Simulation summary

PBEsol run on PbTiO3 (space group P4mm), +1.5% biaxial strain in the (001) plane finished: total energy per atom referenced to zero strain = 2.946 meV per atom, mean biaxial stress (tension positive) = 2.747 GPa
PBE+D3 run on B1 CaO, external pressure of 5 GPa finished: cell volume per atom = 13.3 Å^3/atom [measured: CaO (Fm-3m) at ambient pressure: volume 13.97 Å³/atom (293 K, diffraction)]
PET-OMAD-S (machine-learned potential) run on BaBe2N2 (space group I4/mcm) finished: average lattice thermal conductivity at 300 K = 9.162 W/m·K, phonon thermal conductivity perpendicular to the c-axis at 300 K = 12.08 W/m·K, lattice thermal conductivity parallel to c (300 K) = 3.326 W/m·K, orientation-averaged phonon thermal conductivity at 300 K for isotopically pure material = 9.201 W/m·K
VASP (PBEsol with hybrid band edges) run on gallium-doped silicon grown at 850 °C with a dopant concentration of 10^20 cm⁻³ (remark: in holes, at the solubility limit) finished: log10 of the doping limit per cubic centimeter = 19.35
MACE-MPA-0 (machine-learned potential) run on WMoCSi (space group P3m1) finished: K0 = 232 GPa
r²SCAN run on Nb2Co7Pt11 (space group P4/mmm) finished: largest local moment = 2.34 μ_B, μ_0M_s = 0.00 T, magnitude of the spin polarisation of the Fermi-level density of states = 0.0 %, energy of the lowest non-ferromagnetic order relative to the ferromagnetic state = -14 meV per magnetic atom
LDA run on ScGaAlN3 (space group P3m1), keeping the ScInAlN3 lattice finished: theoretical Eg = 1.30 eV
PBEsol run on BaSrHfSnO6 (space group F-43m) finished: theoretical lowest direct band-gap energy E_dir = 4.044 eV
r2SCAN+rVV10 run on galena (PbS) (space group Fm-3m) finished: modulus of volume elasticity = 61 GPa, shear modulus = 33 GPa, E-modulus = 84 GPa [measured: bulk modulus 52.8 GPa, shear modulus 31.9 GPa (galena, 298 K, isotropic average), Young's modulus 70.2 GPa (300 K, ultrasonic pulse-echo)]
SCAN run on half-Heusler TiNiSb finished: density of states N(E) averaged over approximately EF ± 0.2 eV = 0.923 states/eV per atom, average electron speed at the Fermi level = 2.815 10⁵ m/s
r²SCAN run on Cd2BeSi2O7 (space group P-421m) finished: D_calc = 4.99 g cm⁻³, formation energy ΔEcp relative to the most competing phases = 24 meV per atom, atomization energy per atom = 5.37 eV per atom
VASP (PBEsol) run on ZnTe-based alloy (MgTe fraction: 32%, dopant: Na, doping level: 10^17.3/cm³, growth temp.: 600 °C, anion share: 1) finished: common logarithm of the number of holes per cubic centimeter = 17.51